Computed values

* Ca₄Ti₃O₁₀ (calcium titanium oxide) (#139), at 5 GPa: rigid-ion Morse (force field) volume 11.5 Å³ per atom
* WMgLu₂O₄N₂ (#4): r²SCANh formation energy -2.57 eV per atom
* BaSr₂CaPd intermetallic (#123): DFT-r2SCAN magnetisation 0.025 T, spin polarisation at Fermi level -44 %
* Ba₂SeS₅ (#5): DFT-r2SCAN (remark: doubtful) static dielectric constant 9.3
* Ca2Fe2O5 (Fmmm): r²SCAN+U formation energy -2.43 eV per atom [measured: Ca2Fe2O5 (Pnma): formation enthalpy = -2133.8 kJ/mol (298 K)]
* 9R-MnBaO₃, at 300 K: r²SCAN+U lattice thermal conductivity within one 100 nm grain (a) 3.9 W/(m K), lattice thermal conductivity within one 100 nm grain (b) 3.9 W/(m K), lattice thermal conductivity within one 100 nm grain (c) 5.2 W/(m K)
* interface between Al₃Sc (111) and ZrO₂ (210) (polar orthorhombic hafnia type): r²SCAN+rVV10 (remark: this method failed its lab check) work of separation 1.36 J/m², work of adhesion (at most twice the metal's surface energy) 1.36 J/m², contact angle 96 degrees
* hexagonal Li₃P (#194): HSE06+SOC undoped conductivity over relaxation time (900 K) 0.0032 ×10¹⁸ per Ω m s
* Sc₄Ag₂ZnIn intermetallic (#166): DFT-r2SCAN unscreened plasma energy of free electrons 3.89 eV, lowest plasmon 12.24 eV, sunlight absorbed by an opaque piece 49 %, daylight through a 10 nm film 35 %, width of hyperbolic range 0.00 eV, mean interband ε2 from 800 to 2500 nm 13
* ZrCaGeO₅ (#2), p-type transport: r²SCAN+SOC Seebeck coefficient at 600 K (doping 1e+18 per cm³) 791 μV/K, Seebeck coefficient at 600 K (doping 1e+19 per cm³) 593 μV/K, Seebeck coefficient at 600 K (doping 1e+20 per cm³) 394 μV/K, Seebeck coefficient at 600 K (doping 1e+21 per cm³) 195 μV/K
* NiTi2O2(PO4)2 (P21/c): r²SCAN+U elastic constant (C44) 78.2 GPa, elastic constant (C55) 61.8 GPa, elastic constant (C66) 78.3 GPa, elastic constant (C15) 34.3 GPa, elastic constant (C25) 17.1 GPa, elastic constant (C35) 16.1 GPa
* YInSe3 (R3m): r²SCAN+rVV10 bulk modulus 36 GPa
* CaMoO3 (C2/c): r²SCAN+U mean electron effective mass 6.20 electron masses
* BiAsSe₃ (#160): r²SCAN+rVV10 bulk modulus 37 GPa
* Y6Al2CO (Fm-3m): DFT-r2SCAN unscreened plasma energy of free electrons 3.14 eV, lowest plasmon 0.67 eV, interband onset 0.91 eV, width of clear window above plasmon 0.24 eV, sunlight absorbed by an opaque piece 51 %, daylight through a 10 nm film 22 %
* Sc₃Hf₂Sb₃ (scandium hafnium antimonide) (#193): DFT-r2SCAN elastic constant (C11) 169 GPa, elastic constant (C12) 81.6 GPa, elastic constant (C13) 39.5 GPa, elastic constant (C33) 206 GPa, elastic constant (C44) 44.7 GPa
* Na₄Ni₅O₁₀ (sodium nickel oxide) (#2): r²SCAN+U distance to the next valence band of its spin 0.03 eV
* Nb4InC2S (P-6m2): DFT-r2SCAN volume 14.8 Å³ per atom
* melt-quenched amorphous Si₄₀N₄₀O₂₀ (at.%), S_N center: DFT-HSE06 (remark: this method missed its lab check in oxides; a learned potential made the glass; only 3 of 6 sites gave a value) standard deviation over sites of the vertical level above valence band (charge -1 to 0) 0.50 eV
* MoRh₄Pt₂ intermetallic (#1): DFT-r2SCAN resistivity times mean free path along worst axis 19.9 ×10⁻¹⁶ Ω m²
* zincblende InSb: r²SCAN+rVV10 electron density of states mass 0.012 m_e, effective density of conduction states at 300 K 3.5e+16 per cm³, distance to the next conduction band 2.98 eV, hole mass 0.32 m_e, hole density of states mass 1.0 m_e, effective density of valence states at 300 K 2.7e+19 per cm³ [measured: hole mass = 0.4 m_e (zincblende, 300 K)]
* NiCaP₂O₇ (#14): r²SCAN+U elastic constant (C11) 208 GPa, elastic constant (C12) 91.5 GPa, elastic constant (C13) 71.8 GPa, elastic constant (C22) 179 GPa, elastic constant (C23) 54.5 GPa, elastic constant (C33) 196 GPa
* Sr₄AuCu₃ intermetallic (#25): MS0 density of states within about 0.2 eV of the Fermi level 0.524 states/eV per atom
* Ga₂Lu₂SrOS₆ (#149): an estimate of Ce³⁺'s light (r²SCAN+U ΔSCF and a learned potential's force constants) (remark: in a strongly distorted host) estimated Stokes shift of Ce³⁺ 0.38 eV, estimated width of each of Ce³⁺'s two emission bands at 300 K 243 meV